DFT results

| Compound | Symmetry | Case | Theory | Remark | Result | measured |
|---|---|---|---|---|---|---|
| trigonal BiCoSeO6 | P-31c, no. 163 | - | r2SCAN+U | - | magnitude of CQ(Co) 0.586 MHz; highest zero-field quadrupole resonance frequency of the Co nuclei 0.126 MHz; principal EFG component Vzz at the Se site 2.61 ×10²¹ V/m²; EFG asymmetry parameter η at the Se site 0.00; principal EFG component Vzz at the O site 13.1 ×10²¹ V/m²; EFG asymmetry parameter η at the O site 1 | - |
| α-Pu2O3 | - | - | r2SCAN | - | E above hull 0.0 meV atom⁻¹; energy of cohesion 6.44 eV atom⁻¹; density 10.71 g/cc; formation energy E_f calculated with spin–orbit coupling (SOC) -3.409 eV atom⁻¹ | density 10.2 g/cm³ (cubic, theoretical density); Pu2O3 (β, P-3m1): formation enthalpy -410 kcal/mol, or -3.5559 eV/atom (298 K) |
| tetragonal Al4NPAs2 | P-42m, no. 111 | - | LDA | - | density of states within about 0.2 eV of the Fermi energy 0.027 states/eV per atom; isotropic shear modulus μ (Hill approximation) 52.83 GPa; VRH-averaged elastic modulus E 134.0 GPa; elastic constant C11 145.8 GPa; elastic constant C12 71.58 GPa; elastic constant C13 72.21 GPa | - |
| Ag5GaAl2 | Pbam | - | r2SCAN | - | nearest-neighbour Ag–Ga distance 2.80 Å; nearest-neighbour Ag–Al distance 2.81 Å; NN Ag–Ag separation 2.85 Å | - |
| triclinic LiMgZnBeScSe5 | P1, no. 1 | - | r2SCAN | - | total magnetic moment per atom 0.00 Bohr magnetons per atom | - |
| rhombohedral Y8C3NSe4 | R-3m, no. 166 | - | r2SCAN | - | elastic modulus c11 201 GPa; elastic modulus c12 60.0 GPa; elastic modulus c13 58.4 GPa; elastic modulus c33 203 GPa; elastic modulus c44 81.1 GPa; elastic modulus c14 -12.8 GPa | - |
| HoCuPb | P63mc | - | HSE06 | 4f levels left out | calculated electronic band gap 0.00 eV | - |
| tetragonal Ti4CN | I-4m2, no. 119 | - | r2SCAN | - | heat of formation -1.11 eV atom⁻¹ | - |
| monoclinic Sn3VO5 | P2_1/c, no. 14 | - | r2SCAN+U+rVV10 | - | largest atomic magnetic moment 1.49 μ_B; spontaneous magnetization 0.00 T; E(lowest non-FM order) − E(FM) -10 meV per magnetic atom | - |
| ZrI2 | R-3m | temperature: 600, bands: hse06, carriers: electrons, doping: 19 | AMSET without the carriers' screening of phonons (r2SCAN's bands fitted to HSE06's, with spin-orbit coupling) | - | AMSET electron drift mobility at T = 600 K 403 cm²/Vs; electron drift mobility along the second-best axis at T = 600 K from AMSET 370 cm²/Vs; ratio of POP to total scattering rate for electrons in the pristine crystal at T = 600 K 17 %; inverse electron lifetime due to polar phonons in the impurity-free crystal at 600 K 1.2 per ps; AMSET-calculated mobility at 600 K for an electron concentration of 10¹⁹ cm⁻³ 103 cm²/Vs; electrical conductivity at an electron concentration of 10¹⁹ cm⁻³ and 600 K (AMSET) 165 S/cm | - |
| triclinic CsCe2US8 | P-1, no. 2 | - | r2SCAN+rVV10 | - | per-atom electron population of the occupied U(5f) states 2.8; mean energy of the filled uranium 5f states measured from the valence band edge -0.93 eV; per-atom electron population of the occupied S(3p) states 4.4; mean energy of the filled sulfur 3p states measured from the valence band edge -2.20 eV | - |
| tetragonal Cd4ZnTe5 | I-4m2, no. 119 | - | LDA | - | hole effective mass mh* harmonically averaged over directions 0.142 mₑ | - |
| hexagonal BaAl(BO3)F2 | P6_3/m, no. 176 | - | r2SCAN shifted to the HSE06 gap | - | E_onset (direct absorption, α = 1/μm) 8.77 eV; calculated onset energy in excess of the band gap Eg 0.47 eV; E_onset (direct absorption, α = 10/μm) 9.00 eV; direct optical absorption coefficient α at λ = 589 nm 0.00 per μm; theoretical maximum power conversion efficiency of a 0.5 μm thick solar cell from direct absorption 0.0 % | - |
| triclinic BiMn2SnO6 | P1, no. 1 | - | r2SCAN+U | - | elastic modulus c45 -1.5 GPa; elastic modulus c46 15.1 GPa; elastic modulus c56 0.5 GPa | - |
| monoclinic Ba2CdAl2O6 | C2/m, no. 12 | - | r2SCAN+D3(BJ)-ATM | - | V/N 15.6 Å³ per atom | - |
| tetragonal Cu2InGa | P4/mmm, no. 123 | on the lattice of Ir2InGa | MACE-MPA-0 (machine-learned potential) | - | lowest optical phonon frequency at Γ (imaginary shown as negative) 62.99 cm-1 | - |
| rhombohedral LaMoN3 | R3c, no. 161 | - | PBEsol | - | density 7.24 g/cc | - |
| orthorhombic ZnTi6N4 | Cmcm, no. 63 | - | r2SCAN+DMFT at 600 K, paramagnetic | - | DMFT mass renormalization 1.18; DMFT Sommerfeld coefficient per mole of formula units 13.9 mJ/(mol K²); equal-time local moment from DMFT 1.572 μ_B; long-time local moment from DMFT 0.11 μ_B; calculated paramagnetic-phase band gap from dynamical mean-field theory 0.0 eV | - |
| trigonal Sc4Hf4Ge7Se21 | P3, no. 143 | - | r2SCAN+D4 | - | exfoliation energy 35.6 meV/Å^2; exfoliation energy E_exf (dispersion term omitted) 23.5 meV/Å^2 | - |
| YB6 | Pm-3m | - | PBEsol | - | shear modulus G 80 GPa; E-modulus 208 GPa | Young's modulus 383 GPa |
| zircon (ZrSiO4) | - | - | HSE06 | - | calculated largest gap near EF 6.495 eV; calculated E_LUMO − E_HOMO 6.495 eV | band gap 7.1 eV (estimate from synchrotron-excited luminescence spectra) |
| cubic Mg3Ni2Ga | Fd-3m, no. 227 | - | r2SCAN | - | total magnetic moment per atom 0.00 Bohr magnetons per atom | - |
| (110) cubic TiMnIrSn surface | F-43m, no. 216 | 6.5 Å film | HSE06 | doubtful | highest spin moment of any atom 4.363 μ_B | - |
| triclinic Zn2Cd2SSe2Te | P1, no. 1 | - | PET-OMat-S (machine-learned potential) | - | isotropic shear modulus μ (Hill approximation) 20.30 GPa; VRH-averaged elastic modulus E 53.42 GPa; highest Γ-point phonon frequency of the simulation cell 268.3 cm-1; Zn4SSe2Te–Cd4SSe2Te mixing energy (I-4 endmembers as reference) 4.284 meV atom⁻¹; Hill-averaged Poisson ratio 0.316; polycrystalline longitudinal sound velocity 3.822 km s⁻¹ | - |
| monoclinic K2AuAsS4 | P2_1/m, no. 11 | - | r2SCAN+rVV10 | - | average electron effective mass 0.41 mₑ | - |
| hexagonal Ce2USe3S3 | P-62m, no. 189 | - | r2SCAN | - | calculated electronic band gap 0.00 eV | - |
| monoclinic Cu2In2Te3S | C2, no. 5 | at 300 K | r2SCAN+rVV10 | - | third-order anharmonic force in classically sampled thermal configurations as a percent of the harmonic force 23; percentage of the inverse lifetime of heat-carrying phonons due to four-phonon collisions 15; wave-like tunneling share of κL in percent 1 | - |
| ZrSnSe4 | Pmn21 | 119Sn Mössbauer spectrum | r2SCAN+rVV10 | - | Sn isomer shift δ (vs. CaSnO3 or SnO2) 1.45 mm/s; quadrupole splitting (QS) at the Sn site -0.50 mm/s; principal EFG component Vzz at the Sn site 6.06 ×10²¹ V/m²; EFG asymmetry parameter η at the Sn site 0.14 | - |
| rhombohedral YScP2 | R-3m, no. 166 | - | r2SCAN | - | ρλ figure of merit along the worst transport axis 65.8 ×10⁻¹⁶ Ω m² | - |
| rhombohedral Y2ScInS6 | R3, no. 146 | Sc vacancy (VSc), in the growth that favours it most | r2SCAN with HSE06 band edges | further charges may be stable | formation energy for EF in the middle of the band gap 1.92 eV | - |
| tetragonal PdCu4 | P4_2/m, no. 84 | - | r2SCAN | - | lattice parameter a 5.840 Å; c-axis length 7.187 Å; density 9.772 g/cc; mean nearest-neighbor separation 2.533 Å; shortest Pd–neighbor distance in the first coordination shell 2.547 Å; d_max from Pd to its first coordination shell 2.711 Å | a = 5.826, c = 7.328 Å (diffraction) |
| La2NiBi | Pnma | - | r2SCAN+rVV10 | - | largest sphere-integrated spin magnetisation 0.07 μ_B; total energy of the lowest non-AM ordering minus that of the lowest AM ordering -6.4 meV per magnetic atom | - |